Within r2SCAN, Ti2NiSb2 in P63/mmc is found to have a formation energy of -0.43 eV per atom.
Within r²SCAN+rVV10, Nb3Mo2VC2N4 in Cm is found to have a formation energy of -0.74 eV per atom.
Within PBEsol, MgHgS2 in Pmc21 is found to have a formation energy of -0.81 eV per atom.
Pt6SnSb in P4/mmm was studied in r2SCAN, where its formation energy equals -0.25 eV per atom.
Ni4PtAl in C2/m was studied in r2SCAN, where its formation energy equals -0.33 eV per atom.
Within r2SCAN, YTi2N in Cmmm is found to have a formation energy of -0.91 eV per atom.
Within LAK, YNiLiSi2 in I-4m2 is found to have a formation energy of -0.58 eV per atom.
LuSc3C2Cl4 in Pm was studied in r²SCAN+D3(BJ), where its formation energy equals -1.90 eV per atom.
Sc4MnAg3 in P4/mmm was studied in r2SCAN, where its formation energy equals -0.21 eV per atom.
Within r²SCAN+U, CaCrF5 in C2/c is found to have a formation energy of -3.56 eV per atom.
ZrCu4Ge2 in P42/mnm was studied in r2SCAN, where its formation energy equals -0.28 eV per atom.
Within GAM, Hf3ScBi2 in P-4m2 is found to have a formation energy of 0.16 eV per atom.
CdTcO4I in C2/m was studied in r2SCAN, where its formation energy equals -1.32 eV per atom.
CaMg3Sn2 in C2/m was studied in r2SCAN, where its formation energy equals -0.35 eV per atom.
Within r2SCAN, BaNi5Ge3 in Cmcm is found to have a formation energy of -0.40 eV per atom.
MgNb2O6 in Pbcn was studied in AM05 (remark: doubtful: it includes the strain energy of another functional's geometry), where its formation energy equals -2.70 eV per atom. When it is measured, the formation enthalpy is -2576 kJ/mol (powder, DSC heat of reaction of MgO with Nb2O5).